IrAg$_{7}$ (Fm$\bar{3}$m) (at p = 9 GPa) was studied in CHGNet 0.3.0 (machine-learned potential), where its volume per atom equals 16.3 Å³/atom.
Within Stillinger-Weber (force field), ZnS (P3m1) (at p = 6 GPa) is found to have a volume per atom of 18.8 Å³/atom. In the lab, ZnS (4-layer polytype, P63mc) at ambient pressure shows a volume of 19.81 Å³/atom (diffraction).
Within rSCAN, Nb2PtPd (P4/mmm) is found to have a volume per atom of 16.1 Å³/atom.
Nb3V2Cr (Cmmm) (+3.6% biaxial strain in the (001) plane) was studied in r²SCAN, where its volume per atom equals 15.9 Å³/atom.
ZrNbCu2Ge4 (P4mm) was studied in r²SCAN, where its volume per atom equals 15.8 Å³/atom.
RbSrPS$_{4}$ (P2$_{1}$/m) was studied in r2SCAN+rVV10, where its volume per atom equals 26.5 Å³/atom.
Within r²SCAN, ScZrAu (Pnma) is found to have a volume per atom of 21.4 Å³/atom.
ordered Ga$_{0.25}$Al$_{0.75}$P (P3m1) was studied in PET-MAD-S 1.6 (machine-learned potential), where its volume per atom equals 20.5 Å³/atom.
Within r2SCAN+rVV10, Ni$_{2}$SnTe$_{3}$ (P$\bar{3}$m1) is found to have a volume per atom of 22.3 Å³/atom.
BaRh$_{6}$Si$_{4}$ (P$\bar{6}$m2) was studied in r²SCAN, where its volume per atom equals 15.1 Å³/atom.
stibnite Sb2S3 (Pnma) (+4.5% biaxial strain in the (001) plane) was studied in rVV10, where its volume per atom equals 26.9 Å³/atom. In the lab, unstrained Sb2S3 (Pnma) shows a volume of 24.38 Å³/atom (293 K, diffraction).
Within r²SCAN, BaTiWO$_{6}$ (P312) is found to have a volume per atom of 14.8 Å³/atom.
HfZr$_{2}$PtAu$_{2}$Al$_{3}$ (Amm2) ((001) in-plane biaxial strain of -1.5%) was studied in r²SCAN, where its volume per atom equals 17.8 Å³/atom.
HgIn$_{2}$ICl (C2/m) was studied in r2SCAN+rVV10, where its volume per atom equals 32.2 Å³/atom.
Hf$_{2}$Ni$_{4}$ZnGa (P$\bar{3}$m1) (uniaxially strained by +1.6% along [1$\bar{1}$00]) was studied in PET-OMat-S (machine-learned potential), where its volume per atom equals 14.5 Å³/atom.
Within r²SCAN, HgS (R3m) is found to have a volume per atom of 26.1 Å³/atom. Experiment gives HgS (F-43m) a volume of 25.05 Å³/atom (diffraction).
Zr5NbC5 (C2/m) was studied in PET-OMAD-S (machine-learned potential), where its volume per atom equals 13.5 Å³/atom.
ordered Hf$_{0.5}$Ti$_{0.5}$O$_{2}$ (I4$_{1}$md) was studied in LDA, where its volume per atom equals 11.1 Å³/atom.
MgCdBe$_{2}$Se$_{4}$ (P3m1) was studied in PBEsol, where its volume per atom equals 21.7 Å³/atom.
Within PBEsol, MgZr$_{2}$ScRu$_{2}$ (P4mm) is found to have a volume per atom of 18.5 Å³/atom.
Within r²SCAN, YZrGe (P4/nmm) is found to have a volume per atom of 23.2 Å³/atom.
Within PET-OMat-S (machine-learned potential), MgCd$_{2}$Zn$_{3}$Te$_{6}$ (Pmm2) is found to have a volume per atom of 32.5 Å³/atom.
CaCu(AsO4)(OH) (P212121) was studied in r²SCAN, where its volume per atom equals 11.0 Å³/atom. Experimentally, it has a volume of 10.99 Å³/atom (293 K, diffraction).
Within PBEsol, Ca$_{4}$Zn$_{2}$N$_{2}$BiSb (Pm) is found to have a volume per atom of 21.6 Å³/atom.
Pb$_{5}$SnS$_{6}$ (P2/m) was studied in BEEF-vdW, where its volume per atom equals 27.4 Å³/atom.
Within r²SCAN, AgGeSbSe3 (Cc) is found to have a volume per atom of 25.7 Å³/atom.
Within PET-MAD-S 1.6 (machine-learned potential), KCdTlCl6 (P312) is found to have a volume per atom of 30.5 Å³/atom.
C$_{6}$H$_{4}$BClFIO$_{2}$ (P$\bar{1}$) was studied in r2SCAN+rVV10, where its volume per atom equals 12.4 Å³/atom. Experiment gives C6H4BClFIO2 (P-1) a volume of 13.16 Å³/atom (123 K, diffraction).
Zr$_{8}$O$_{3}$N$_{2}$ (C2/m) was studied in r²SCAN, where its volume per atom equals 14.8 Å³/atom.
Within PET-OMat-S (machine-learned potential), ordered Sn$_{0.125}$Si$_{0.875}$ (I$\bar{4}$2m) (at p = 2 GPa) is found to have a volume per atom of 21.5 Å³/atom.
Within HSE06, BaFe$_{2}$O$_{4}$ (Cmc2$_{1}$) is found to have a volume per atom of 15.6 Å³/atom. In the lab, it shows a volume of 15.47 Å³/atom (diffraction).
Within r²SCAN, Fe$_{8}$NiPd$_{3}$ (P4/mmm) is found to have a volume per atom of 12.8 Å³/atom.